Calculated properties

Crystal & Symmetry & System & Theory & Remark & Result & experiment \\
\hline
MgZn$_{3}$O$_{4}$ & Cc, monoclinic & - & HLE17 & - & calculated max. energy gap near E$_{F}$ 2.932 eV; calculated occupied-unoccupied gap 2.932 eV & MgZn3O4 (alloy, P63mc): band gap = 3.83 eV (film, optical absorption) \\
CdZnGeO$_{4}$ & I2$_{1}$2$_{1}$2$_{1}$, orthorhombic & point defect Si$_\text{Ge}$, 1 out of 4 & HLE17 & - & calculated max. energy gap near E$_{F}$ 2.895 eV; calculated occupied-unoccupied gap 2.895 eV & - \\
SrTa$_{4}$O$_{11}$ & P6$_{3}$22, hexagonal & point defect Sb$_\text{Ta}$ (site 1 of 2), 1 out of 8 & DSH & - & calculated max. energy gap near E$_{F}$ 6.217 eV; calculated occupied-unoccupied gap 6.217 eV & - \\
Rb$_{3}$InI$_{4}$ & Cmmm, orthorhombic & - & DFT-r2SCAN & - & calculated max. energy gap near E$_{F}$ 3.351 eV; calculated occupied-unoccupied gap 3.351 eV & - \\
RbK2LaBr6 & R3 & neutral K interstitial, 40-atom cell & DFT-r2SCAN & - & calculated max. energy gap near E$_{F}$ 4.938 eV; calculated occupied-unoccupied gap 0.019 eV & - \\
Tl3PO4 & P63 & Sn substituting for P, 1 in 4 & DFT-HSE06 & - & calculated max. energy gap near E$_{F}$ 3.192 eV; calculated occupied-unoccupied gap 0.000 eV & - \\
copper(II) orthovanadate (Cu$_{3}$V$_{2}$O$_{8}$) & P2$_{1}$/c, monoclinic & point defect Bi$_\text{Cu}$ (site 1 of 2), 1 out of 6 & DFT-r2SCAN & not the ground state & calculated max. energy gap near E$_{F}$ 0.792 eV; calculated occupied-unoccupied gap 0.000 eV & undoped Cu3V2O8 (phase not stated): band gap = 2.28 eV (hydrothermal synthesis with PVP) \\
Cd4SSe3 & Pmm2 & - & DFT-HSE06 & - & calculated max. energy gap near E$_{F}$ 1.578 eV; calculated occupied-unoccupied gap 1.578 eV & - \\
strontium peroxide (SrO$_{2}$) & Cmcm, orthorhombic & point defect Ba$_\text{Sr}$, doped with 25% barium & DFT-HSE06 & - & calculated max. energy gap near E$_{F}$ 4.345 eV; calculated occupied-unoccupied gap 4.345 eV & - \\
monoclinic hafnium molybdate & C2/c, monoclinic & point defect Bi$_\text{Hf}$, 1 out of 4 & DFT-PBEsol & - & calculated max. energy gap near E$_{F}$ 2.065 eV; calculated occupied-unoccupied gap 0.039 eV & - \\
Mg$_{3}$Cd$_{2}$Zn$_{3}$S$_{8}$ & Pm, monoclinic & point defect In$_\text{Mg}$ (site 3 of 3), 1 out of 6 & r²SCAN0 & doubtful & calculated max. energy gap near E$_{F}$ 2.307 eV; net spin magnetisation per cell 0.500 Bohr magnetons; largest local spin magnetic moment μ$_{spin}$ 0.134 Bohr magnetons & - \\
Zn$_{3}$MoN$_{4}$ & Pmn2$_{1}$, orthorhombic & - & r²SCAN0 & - & calculated max. energy gap near E$_{F}$ 4.396 eV; calculated occupied-unoccupied gap 4.396 eV & - \\
InAl$_{3}$P$_{3}$As & C2, monoclinic & point defect P$_\text{As}^{×}$, 48-atom supercell & DD-PBE0 & - & calculated max. energy gap near E$_{F}$ 1.673 eV; calculated occupied-unoccupied gap 1.673 eV & - \\
Mg$_{5}$Zn$_{3}$O$_{8}$ & P3m1, trigonal & point defect V$_\text{O}^{×}$ (site 1 of 8), 48-atom supercell & DFT-HSE06 & - & calculated max. energy gap near E$_{F}$ 2.588 eV; calculated occupied-unoccupied gap 2.588 eV & - \\
Cs$_{3}$CoH$_{6}$ & Fm$\bar{3}$m, cubic & point defect V$_\text{Cs}^{×}$ (6-fold site), 30-atom supercell & vdW-DF2 & - & calculated max. energy gap near E$_{F}$ 1.742 eV; calculated occupied-unoccupied gap 0.000 eV & - \\
SrCa$_{2}$WN$_{4}$ & Pmn2$_{1}$, orthorhombic & point defect Ag$_\text{Sr}$, 1 out of 4 & DFT-PBEsol & - & calculated max. energy gap near E$_{F}$ 2.239 eV; calculated occupied-unoccupied gap 0.098 eV & - \\
Ca$_{2}$CrTaO$_{6}$ & C2/m, monoclinic & - & DD-RSH-CAM & not the ground state & calculated max. energy gap near E$_{F}$ 5.698 eV; calculated occupied-unoccupied gap 5.698 eV; largest local spin magnetic moment μ$_{spin}$ 2.636 Bohr magnetons & - \\
wurtzite boron phosphide & - & point defect Au$_\text{B}$, 1 out of 36 & DFT-PBEsol & - & calculated max. energy gap near E$_{F}$ 0.246 eV; calculated occupied-unoccupied gap 0.000 eV & undoped BP (F-43m): band gap = 2.0 eV (298 K) \\
CaGe2O5 & P-1 & - & DFT (LDA) & - & calculated max. energy gap near E$_{F}$ 2.615 eV; calculated occupied-unoccupied gap 2.615 eV & - \\
HgZn$_{3}$SeTe$_{3}$ & P3m1, trigonal & point defect Bi$_\text{Te}$ (next to 1 Hg and 3 Zn), 1 out of 12 & DFT-HSE06 & - & calculated max. energy gap near E$_{F}$ 0.474 eV; calculated occupied-unoccupied gap 0.000 eV & - \\
Cs$_{3}$TeO$_{3}$F$_{3}$ & R3, rhombohedral & - & HSEsol & - & calculated max. energy gap near E$_{F}$ 5.012 eV; calculated occupied-unoccupied gap 5.012 eV & - \\
In$_{3}$AlAs$_{4}$ & Amm2, orthorhombic & point defect Ga$_\text{In}$ (site 1 of 2), 1 out of 12 & HSEsol & - & calculated max. energy gap near E$_{F}$ 0.800 eV; calculated occupied-unoccupied gap 0.800 eV & - \\
selenium dioxide (SeO$_{2}$) & P2$_{1}$2$_{1}$2$_{1}$, orthorhombic & point defect N$_\text{O}$ (1-fold site), 1 out of 16 & r²SCAN+D3(BJ) & doubtful & calculated max. energy gap near E$_{F}$ 1.756 eV & - \\
Hf3S5Te & P31m & - & HSE06+D3(BJ) & - & calculated max. energy gap near E$_{F}$ 1.503 eV; calculated occupied-unoccupied gap 1.503 eV & - \\
Ge$_{5}$Si & P2/m, monoclinic & - & DD-r²SCANH & - & calculated max. energy gap near E$_{F}$ 0.792 eV; calculated occupied-unoccupied gap 0.792 eV & - \\
calcium orthovanadate (Ca$_{3}$V$_{2}$O$_{8}$) & C2/m, monoclinic & point defect Zr$_\text{V}$, 1 out of 8 & DFT-HSE06 & doubtful: the cell isn't fully relaxed & calculated max. energy gap near E$_{F}$ 3.009 eV; calculated occupied-unoccupied gap 2.116 eV; net spin magnetisation per cell 1 Bohr magnetons; largest local spin magnetic moment μ$_{spin}$ 0.804 Bohr magnetons & undoped Ca3V2O8 (R3c): band gap = 3.55 eV (powder, UV-vis diffuse reflectance) \\
MgZn6S7 & R3m & neutral Zn vacancy (site 4 of 6), 42-atom cell & DFT-HSE06 & doubtful: the moment doesn't fit the electron count, so bands are partly filled on this k-mesh & calculated max. energy gap near E$_{F}$ 2.724 eV; calculated occupied-unoccupied gap 0.000 eV; net spin magnetisation per cell 1 Bohr magnetons; largest local spin magnetic moment μ$_{spin}$ 0.359 Bohr magnetons & - \\
potassium chromium disulfide (KCrS$_{2}$) & R3m, rhombohedral & - & r²SCAN-L & - & calculated max. energy gap near E$_{F}$ 1.592 eV; calculated occupied-unoccupied gap 1.592 eV & - \\
GeBrAt & P3m1 & Te substituting for At, 1 in 9 & DFT-HSE06 & - & calculated max. energy gap near E$_{F}$ 2.121 eV; calculated occupied-unoccupied gap 0.000 eV & - \\
Ge$_{3}$Se$_{2}$Te & P3m1, trigonal & - & rVV10 & - & calculated max. energy gap near E$_{F}$ 0.545 eV; calculated occupied-unoccupied gap 0.545 eV & - \\
ScBi$_{2}$S$_{4}$Br & C2/m, monoclinic & - & DFT-HSE06 & - & calculated max. energy gap near E$_{F}$ 2.585 eV; calculated occupied-unoccupied gap 2.585 eV & - \\
wurtzite MgTe & P63mc & Be substituting for Mg, 4.17% Be & DFT-HSE06 & - & calculated max. energy gap near E$_{F}$ 3.304 eV; calculated occupied-unoccupied gap 3.304 eV & undoped MgTe (β, wurtzite, P63mc): band gap = 3.49 eV (direct) \\